{"compound": "SmLuS₃", "space_group": "Cmcm", "method": "HSE06", "remark": "4f levels left out", "calculated minimum direct energy gap [eV]": 1.96}
{"compound": "K₂Zn₃(SeO₃)₄", "space_group": "C2/c", "method": "HSE06", "calculated minimum direct energy gap [eV]": 5.68, "calculated band gap with SOC [eV]": 5.68}
{"compound": "LiB13C2", "space_group": "Imma", "method": "HSE06", "calculated minimum direct energy gap [eV]": 3.71, "calculated band gap with SOC [eV]": 3.39}
{"compound": "RbCrS₂", "space_group": "R3̄m", "method": "HSE06", "calculated minimum direct energy gap [eV]": 2.79}
{"compound": "Na2HgZrSe4", "space_group": "P2/m", "method": "r2SCAN+rVV10", "calculated minimum direct energy gap [eV]": 0.59, "calculated band gap with SOC [eV]": 0.50}
{"compound": "LaB₃C₃", "space_group": "Pm3̄n", "method": "r²SCAN", "calculated minimum direct energy gap [eV]": 1.72}
{"compound": "Rb2FeF5", "space_group": "Pnma", "method": "r2SCAN+U", "calculated minimum direct energy gap [eV]": 3.90}
{"compound": "C₁₃H₁₆N₂O₃Pd", "space_group": "P1̄", "method": "HSE06", "calculated minimum direct energy gap [eV]": 4.17, "calculated band gap with SOC [eV]": 4.12}
{"compound": "Rb₂P₃", "space_group": "Fddd", "method": "HSE06", "calculated minimum direct energy gap [eV]": 1.73, "calculated band gap with SOC [eV]": 1.73}
{"compound": "Ba₂CrO₄", "space_group": "P2₁/c", "method": "HSE06", "calculated minimum direct energy gap [eV]": 3.31}
{"compound": "hilgardite-type Ba₂B₅O₉Cl", "method": "HSE06", "calculated minimum direct energy gap [eV]": 6.99, "calculated band gap with SOC [eV]": 6.97, "observed": "optical gap 6.56 eV (powder, 300 K, UV-vis-NIR diffuse reflectance)"}
{"compound": "germanium(IV) selenide", "space_group": "Ibam", "method": "HSE06+D3", "calculated minimum direct energy gap [eV]": 1.98, "crystallographic density Dx [g/cc]": 4.67, "energy above the lowest-energy combination of other phases [meV per atom]": 46, "observed": "GeSe2 (P21/c): band gap 2.5 eV (crystalline); GeSe2 (amorphous): density 4.16 g/cm³ (293 K)"}